hexagonal AlHfPt2 (P6_3/mmc, hexagonal) by DFT (r2SCAN) => energy above hull 0.0 meV/atom, cohesive energy 6.56 eV/atom, states at Fermi level 0.42 per eV per atom, unenhanced Sommerfeld coefficient 3.96 mJ/(mol K²), density 14.61 g/cm³, formation energy with spin-orbit coupling -1.226 eV/atom
tetragonal Ta8Zn (I4/mmm, tetragonal) by DFT (r2SCAN) => energy above hull 51 meV/atom, cohesive energy 7.22 eV/atom, states at Fermi level 0.89 per eV per atom, unenhanced Sommerfeld coefficient 18.90 mJ/(mol K²), density 15.82 g/cm³, formation energy with spin-orbit coupling 0.010 eV/atom
orthorhombic AlMoSi (Fdd2, orthorhombic) by DFT (r2SCAN) => energy above hull 29 meV/atom, cohesive energy 5.02 eV/atom, states at Fermi level 0.54 per eV per atom, unenhanced Sommerfeld coefficient 3.78 mJ/(mol K²), density 5.89 g/cm³
PdCuZn2 (Fm-3m) by DFT (r2SCAN) => energy above hull 25 meV/atom, cohesive energy 3.06 eV/atom, states at Fermi level 0.30 per eV per atom, unenhanced Sommerfeld coefficient 2.80 mJ/(mol K²), density 9.39 g/cm³
tetragonal IrSiSr (P4/nmm, tetragonal) by r²SCAN+rVV10 => energy above hull 0.0 meV/atom, cohesive energy 5.59 eV/atom, states at Fermi level 0.44 per eV per atom, unenhanced Sommerfeld coefficient 3.09 mJ/(mol K²), density 7.09 g/cm³, formation energy with spin-orbit coupling -0.782 eV/atom
tetragonal Au4BaNa2 (I4/mmm, tetragonal) by DFT (r2SCAN) => energy above hull 17 meV/atom, cohesive energy 3.09 eV/atom, states at Fermi level 0.20 per eV per atom, unenhanced Sommerfeld coefficient 3.22 mJ/(mol K²), density 10.02 g/cm³, formation energy with spin-orbit coupling -0.509 eV/atom
orthorhombic Nb2NiS4 (Pnnm, orthorhombic) by DFT (r2SCAN) => energy above hull 0.0 meV/atom, cohesive energy 5.33 eV/atom, states at Fermi level 0.03 per eV per atom, unenhanced Sommerfeld coefficient 0.56 mJ/(mol K²), density 5.32 g/cm³
tetragonal Pb2Pd (I4/mcm, tetragonal) by DFT (r2SCAN) => energy above hull 0.0 meV/atom, cohesive energy 3.46 eV/atom, states at Fermi level 0.50 per eV per atom, unenhanced Sommerfeld coefficient 3.54 mJ/(mol K²), density 12.2 g/cm³, formation energy with spin-orbit coupling -0.190 eV/atom; vs measured: Sommerfeld coefficient 6.33 mJ/(mol K²) (by heat capacity, on a single crystal)
orthorhombic InSbZn (Pnma, orthorhombic) by r²SCAN+rVV10 => energy above hull 134 meV/atom, cohesive energy 2.37 eV/atom, states at Fermi level 0.08 per eV per atom, unenhanced Sommerfeld coefficient 0.57 mJ/(mol K²), density 6.83 g/cm³, formation energy with spin-orbit coupling 0.003 eV/atom
orthorhombic BaPdPt (Imma, orthorhombic) by DFT (r2SCAN) => energy above hull 0.0 meV/atom, cohesive energy 4.71 eV/atom, states at Fermi level 0.24 per eV per atom, unenhanced Sommerfeld coefficient 1.68 mJ/(mol K²), density 11.38 g/cm³, formation energy with spin-orbit coupling -0.744 eV/atom
rhombohedral Au6BaGa (R-3m, rhombohedral) by DFT (r2SCAN) => energy above hull 48 meV/atom, cohesive energy 3.57 eV/atom, states at Fermi level 0.23 per eV per atom, unenhanced Sommerfeld coefficient 4.32 mJ/(mol K²), density 12.75 g/cm³, formation energy with spin-orbit coupling -0.385 eV/atom
SrAuIn4 (Pmma) by DFT (r2SCAN) => energy above hull 91 meV/atom, cohesive energy 2.86 eV/atom, states at Fermi level 0.42 per eV per atom, unenhanced Sommerfeld coefficient 5.88 mJ/(mol K²), density 7.83 g/cm³, formation energy with spin-orbit coupling -0.396 eV/atom
orthorhombic BaCu2Sb4 (Fddd, orthorhombic) by r²SCAN+rVV10 => energy above hull 98 meV/atom, cohesive energy 3.40 eV/atom, states at Fermi level 0.29 per eV per atom, unenhanced Sommerfeld coefficient 4.76 mJ/(mol K²), density 6.25 g/cm³, formation energy with spin-orbit coupling -0.299 eV/atom
tetragonal AsPSn2Sr2 (P4mm, tetragonal) by r²SCAN+rVV10 => energy above hull 3 meV/atom, cohesive energy 3.80 eV/atom, states at Fermi level 0.28 per eV per atom, unenhanced Sommerfeld coefficient 3.96 mJ/(mol K²), density 4.95 g/cm³, formation energy with spin-orbit coupling -0.896 eV/atom
Tl2Mn2AsS6 (C2/m) by DFT (r2SCAN) => energy above hull 66 meV/atom, cohesive energy 3.39 eV/atom, states at Fermi level 0.41 per eV per atom, unenhanced Sommerfeld coefficient 10.6 mJ/(mol K²), density 5.32 g/cm³, formation energy with spin-orbit coupling -0.527 eV/atom
trigonal Co2PdPt3 (P-3m1, trigonal) by DFT (r2SCAN) => energy above hull 47 meV/atom, cohesive energy 5.19 eV/atom, states at Fermi level 0.80 per eV per atom, unenhanced Sommerfeld coefficient 11.28 mJ/(mol K²), density 15.92 g/cm³, formation energy with spin-orbit coupling -0.077 eV/atom
trigonal Fe8Mo3Zr (P3m1, trigonal) by DFT (r2SCAN) => energy above hull 136 meV/atom, cohesive energy 4.91 eV/atom, states at Fermi level 0.63 per eV per atom, unenhanced Sommerfeld coefficient 17.9 mJ/(mol K²), density 8.44 g/cm³
Mg5Al2Sb6 (Pbam) by r²SCAN+rVV10 => energy above hull 83 meV/atom, cohesive energy 2.87 eV/atom, states at Fermi level 0.08 per eV per atom, unenhanced Sommerfeld coefficient 2.5 mJ/(mol K²), density 4.52 g/cm³, formation energy with spin-orbit coupling -0.306 eV/atom
tetragonal AsTe4Y5 (I4/mmm, tetragonal) by r²SCAN+rVV10 => energy above hull 35 meV/atom, cohesive energy 5.11 eV/atom, states at Fermi level 0.40 per eV per atom, unenhanced Sommerfeld coefficient 9.4 mJ/(mol K²), density 6.09 g/cm³, formation energy with spin-orbit coupling -1.620 eV/atom
tetragonal HfRh5Sc2Si2 (P4/mbm, tetragonal) by DFT (r2SCAN) => energy above hull 13 meV/atom, cohesive energy 6.16 eV/atom, states at Fermi level 0.36 per eV per atom, unenhanced Sommerfeld coefficient 8.4 mJ/(mol K²), density 8.91 g/cm³, formation energy with spin-orbit coupling -1.068 eV/atom
Pd3Sn2As (Cmc21) by DFT (r2SCAN) => energy above hull 27 meV/atom, cohesive energy 4.06 eV/atom, states at Fermi level 0.31 per eV per atom, unenhanced Sommerfeld coefficient 4.44 mJ/(mol K²), density 9.23 g/cm³, formation energy with spin-orbit coupling -0.438 eV/atom
hexagonal EuInPd (P-62m, hexagonal) by DFT (r2SCAN) => energy above hull 11 meV/atom, cohesive energy 3.66 eV/atom, states at Fermi level 0.75 per eV per atom, unenhanced Sommerfeld coefficient 5.31 mJ/(mol K²), density 8.77 g/cm³
Li6Au5Zn (C2/m) by DFT (r2SCAN) => energy above hull 22 meV/atom, cohesive energy 2.82 eV/atom, states at Fermi level 0.24 per eV per atom, unenhanced Sommerfeld coefficient 6.8 mJ/(mol K²), density 10.18 g/cm³, formation energy with spin-orbit coupling -0.483 eV/atom
hexagonal In6Sr2Zn3 (P-62m, hexagonal) by DFT (r2SCAN) => energy above hull 37 meV/atom, cohesive energy 2.39 eV/atom, states at Fermi level 0.29 per eV per atom, unenhanced Sommerfeld coefficient 7.4 mJ/(mol K²), density 6.32 g/cm³
tetragonal As2NiU (P4/nmm, tetragonal) by DFT (r2SCAN) => energy above hull 20 meV/atom, cohesive energy 4.73 eV/atom, states at Fermi level 0.58 per eV per atom, unenhanced Sommerfeld coefficient 5.44 mJ/(mol K²), density 10.14 g/cm³, formation energy with spin-orbit coupling -0.775 eV/atom
cubic C6Mn21Nb2 (Fm-3m, cubic) by DFT (r2SCAN) => energy above hull 148 meV/atom, cohesive energy 4.35 eV/atom, states at Fermi level 0.59 per eV per atom, unenhanced Sommerfeld coefficient 40.0 mJ/(mol K²), density 7.43 g/cm³
orthorhombic Pd6YZn6 (Immm, orthorhombic) by DFT (r2SCAN) => energy above hull 58 meV/atom, cohesive energy 3.48 eV/atom, states at Fermi level 0.38 per eV per atom, unenhanced Sommerfeld coefficient 11.7 mJ/(mol K²), density 9.44 g/cm³
tetragonal Au4Ba2CaGe3 (P-4m2, tetragonal) by DFT (r2SCAN) => energy above hull 115 meV/atom, cohesive energy 3.76 eV/atom, states at Fermi level 0.42 per eV per atom, unenhanced Sommerfeld coefficient 9.8 mJ/(mol K²), density 9.02 g/cm³, formation energy with spin-orbit coupling -0.618 eV/atom
La2Pd3AlSi4 (P-4m2) by DFT (r2SCAN) => energy above hull 36 meV/atom, cohesive energy 5.12 eV/atom, states at Fermi level 0.35 per eV per atom, unenhanced Sommerfeld coefficient 8.2 mJ/(mol K²), density 6.61 g/cm³
Sc8ZnC4 (C2/m) by DFT (r2SCAN) => energy above hull 72 meV/atom, cohesive energy 5.44 eV/atom, states at Fermi level 0.49 per eV per atom, unenhanced Sommerfeld coefficient 14.9 mJ/(mol K²), density 3.54 g/cm³
orthorhombic La3MgO (Imm2, orthorhombic) by r²SCAN+rVV10 => energy above hull 105 meV/atom, cohesive energy 4.70 eV/atom, states at Fermi level 0.96 per eV per atom, unenhanced Sommerfeld coefficient 11.35 mJ/(mol K²), density 5.28 g/cm³
monoclinic Au2Bi5Sr4 (P2/m, monoclinic) by r²SCAN+rVV10 => energy above hull 128 meV/atom, cohesive energy 3.27 eV/atom, states at Fermi level 0.40 per eV per atom, unenhanced Sommerfeld coefficient 10.3 mJ/(mol K²), density 8.69 g/cm³, formation energy with spin-orbit coupling -0.727 eV/atom